At the DFT (r2SCAN) level, CaY5Zn6 [Cmmm, #65] shows a shear modulus of 36.1 GPa, an elastic modulus (E) of 90.3 GPa, a Poisson ratio of 0.25, a mass density of 5.31 g/cm^3, a bulk modulus B of 60.3 GPa and a universal anisotropy index A^U of 0.55.
According to DFT (r2SCAN), pyrochlore Tm2Ru2O7 has a shear modulus of 101 GPa, an elastic modulus (E) of 263 GPa, a Poisson ratio of 0.30, a mass density of 8.54 g/cm^3, a bulk modulus B of 218 GPa and a universal anisotropy index A^U of 0.02.
At the DFT (r2SCAN) level, Zn2SnGeP4 [I-4, #82] shows a shear modulus of 48.6 GPa, an elastic modulus (E) of 121 GPa, a Poisson ratio of 0.24, a mass density of 4.36 g/cm^3, a bulk modulus B of 78.6 GPa and a universal anisotropy index A^U of 0.50.
At the DFT (r2SCAN) level, Y4Co7Si6 [Im-3m, #229] shows a shear modulus of 87.5 GPa, an elastic modulus (E) of 212 GPa, a Poisson ratio of 0.21, a mass density of 6.07 g/cm^3, a bulk modulus B of 122 GPa and a universal anisotropy index A^U of 0.23.
At the DFT (r2SCAN) level, LaAgGa [Imm2, #44] shows a shear modulus of 29.0 GPa, an elastic modulus (E) of 75.9 GPa, a Poisson ratio of 0.31, a mass density of 7.43 g/cm^3, a bulk modulus B of 64.7 GPa and a universal anisotropy index A^U of 0.65.
According to DFT (r2SCAN), TaWB2 [Amm2, #38] has a shear modulus of 216 GPa, an elastic modulus (E) of 532 GPa, a Poisson ratio of 0.23, a mass density of 14.9 g/cm^3, a bulk modulus B of 330 GPa and a universal anisotropy index A^U of 0.14. As measured, Ta0.5W0.5B (alloy, Cmcm) has a bulk modulus of 337 GPa (radial X-ray diffraction in a diamond-anvil cell).
At the r2SCAN+rVV10 level, tunisite (NaCa2Al4(CO3)4(OH)8Cl) shows a shear modulus of 36.6 GPa, an elastic modulus (E) of 95.0 GPa, a Poisson ratio of 0.30, a mass density of 2.55 g/cm^3, a bulk modulus B of 78.1 GPa and a universal anisotropy index A^U of 0.13. In experiments on it, the density is 2.51 g/cm³ (tunisite, measured specific gravity).
At the DFT (r2SCAN) level, V4GaC2P [P-6m2, #187] shows a shear modulus of 139 GPa, an elastic modulus (E) of 340 GPa, a Poisson ratio of 0.22, a mass density of 5.97 g/cm^3, a bulk modulus B of 205 GPa and a universal anisotropy index A^U of 0.31.
At the DFT (r2SCAN) level, Hf3Ni2AuZn3 [P-62m] shows a shear modulus of 65.1 GPa, an elastic modulus (E) of 171 GPa, a Poisson ratio of 0.31, a mass density of 12.1 g/cm^3, a bulk modulus B of 151 GPa and a universal anisotropy index A^U of 0.51.
According to DFT (r2SCAN), LaRuAl5 [P4/mmm] has a shear modulus of 66.2 GPa, an elastic modulus (E) of 159 GPa, a Poisson ratio of 0.20, a mass density of 4.56 g/cm^3, a bulk modulus B of 89.9 GPa and a universal anisotropy index A^U of 0.05.
According to DFT (r2SCAN), BaPdZn2Ga [Imm2] has a shear modulus of 15.4 GPa, an elastic modulus (E) of 42.0 GPa, a Poisson ratio of 0.36, a mass density of 6.79 g/cm^3, a bulk modulus B of 49.9 GPa and a universal anisotropy index A^U of 1.2.
At the DFT (r2SCAN) level, Sr2CoB10 [Pbam, #55] shows a shear modulus of 144 GPa, an elastic modulus (E) of 333 GPa, a Poisson ratio of 0.15, a mass density of 4.15 g/cm^3, a bulk modulus B of 160 GPa and a universal anisotropy index A^U of 0.20.